With HSE12s, we obtain for Ni₈N (Fm-3m) a calculated E_g of 0.00 eV.
With HSE06 hybrid DFT, we obtain for a (10-10) film of Mg₃Sc₃Pd₂Au (with a thickness of about 12 Å, orientation given in the ordered crystal's own axes) a calculated E_g of 0.00 eV.
With HSE06 hybrid DFT, we obtain for RbAg₂Zn₂Br₇ (R32) a calculated E_g of 3.98 eV.
With HSE06 hybrid DFT, we obtain for Ba₃Co₁₀O₁₇ (R-3m) a calculated E_g of 0.00 eV.
With HSE06 hybrid DFT, we obtain for K₃BrCl₂ (P-3m1) a calculated E_g of 5.86 eV.
Calculations on AcBeNpN₃ (P2₁/m) with HSE06 hybrid DFT yield a calculated E_g of 0.85 eV.
Calculations on C₆H₄BrNO (P2₁) (under 2 GPa pressure) with HSE06+D3 yield a calculated E_g of 2.57 eV.
Calculations on Ce3ZnAlS7 (P63) with HSE06 hybrid DFT yield a calculated E_g of 3.13 eV.
With HSE06 hybrid DFT, we obtain for a random alloy of PbSe₀.₆₂₂S₀.₃₇₈ (Fm-3m) a calculated E_g of 0.76 eV.
Calculations on TlCaUCl₆ (P-31c) with HSE06 hybrid DFT yield a calculated E_g of 3.12 eV.
Calculations on Th₁₄Hf₇TiO₄₄ (P1) with HSE06 hybrid DFT yield a calculated E_g of 5.08 eV.
Calculations on GeAs₂Te₄ (R-3m) (+0.5% (0001) biaxial strain) with r²SCAN+rVV10 yield a calculated E_g of 0.22 eV.
Calculations on chromium orthoniobate (I4₁md) with r²SCAN+U yield a calculated E_g of 2.27 eV. In the lab, CrNbO4 (alloy, P42/mnm) shows a band gap of 2.39 eV (UV-vis diffuse reflectance).
Calculations on CsBaIrH₆ (F-43m) with rSCAN yield a calculated E_g of 3.10 eV.
With TASK, we obtain for AlInGa₂As₃Sb (Amm2) (+4.5% (001) biaxial strain) a calculated E_g of 0.44 eV.
With r²SCAN+rVV10, we obtain for Tl₃Ce₂MnS₆ (C2/m) a calculated E_g of 0.00 eV.
Calculations on KGaBr6 (P1) (-3% uniaxial strain along [001]) with GLLB-SC yield a calculated E_g of 3.83 eV.
With HSE06 hybrid DFT, we obtain for KNpV2O8 (C2/m) a calculated E_g of 2.81 eV.
Calculations on Mg₂HgZn₂Se₅ (I-4m2) with GGA-PBEsol yield a calculated E_g of 0.89 eV.
With evGW0@r²SCAN, we obtain for Ag₂TiS₃ (Cmc2₁) a calculated E_g of 1.57 eV.
With mBJ, we obtain for NaKPdC₂ (P3m1) a calculated E_g of 1.82 eV.
Calculations on AgMg₂GaSe₄ (I-42m) with GW (G₀W₀@r²SCAN) yield a calculated E_g of 2.99 eV.
With HSE06 hybrid DFT, we obtain for Na₂CrHfS₄ (P2/m) a calculated E_g of 0.94 eV.
Calculations on zinc telluride (P4₂/mnm) with HSE06 hybrid DFT yield a calculated E_g of 2.24 eV. Experimentally, ZnTe (F-43m) has a band gap of 2.26 eV (298 K).
With HSE06 hybrid DFT, we obtain for Mn4Fe2Pb3Ge3 (Pmmm) (1 + 1 superlattice) a calculated E_g of 0.00 eV.
With HSE12s, we obtain for the (10-10) surface of Cd6SSe5 (P31m) (6.4 Å film) a calculated E_g of 2.69 eV.
With AM05, we obtain for La₂Ag₃Pd (Pmm2) a calculated E_g of 0.00 eV.
With r2SCAN meta-GGA, we obtain for YScCmSbO₇ (Imma) a calculated E_g of 2.90 eV.
With GW (G₀W₀@r²SCAN), we obtain for As2O5 (P212121) a calculated E_g of 4.71 eV.
Calculations on GdCrI₆ (C2) with HSE06 hybrid DFT yield a calculated E_g of 1.87 eV.
With HSE06 hybrid DFT, we obtain for Cu2Cr3SnS8 (R-3m) a calculated E_g of 0.00 eV.
With HSE06 hybrid DFT, we obtain for KVBr3 (P63/mmc) a calculated E_g of 4.06 eV.